DFT results

[hybrid DFT (HSE06)] Ag1 Cl1 F1 [P2_1/c]: volume per atom = 27.2 Å³/atom
[DFT (r2SCAN)] In2 O3 [Pbca]: volume per atom = 12.5 Å³/atom [measured: In2 O3 (R-3c): volume 12.61 Å³/atom (diffraction)]
[DFT (r2SCAN)] VAu [P4/mmm], -3% uniaxial strain along [001]: volume per atom = 15.2 Å³/atom
[DFT (r2SCAN)] Bi1 Lu1 S3 [Pnma]: volume per atom = 24.2 Å³/atom